Calculated properties

Task: estimate the r²SCAN+rVV10 result for stillwellite-type BaBAsO$_{5}$.
Answer: volume 14 Å³ per atom
As measured, BaBAsO5 (P31) has a volume of 13.54 Å³/atom (diffraction).

Q: What does r2SCAN meta-GGA give for Zr$_{8}$N$_{5}$ (space group P-4m2, no. 115)?
A: The volume is 15 Å³ per atom.

Task: estimate the r2SCAN meta-GGA result for Sn$_{3}$IrF$_{3}$ (space group R-3c, no. 167).
Answer: volume 19 Å³ per atom

Q: What does optB88-vdW give for Cs$_{2}$PoI$_{6}$ (space group Fm-3m, no. 225)?
A: The volume is 48 Å³ per atom.
As measured, it has a volume of 45.52 Å³/atom (diffraction).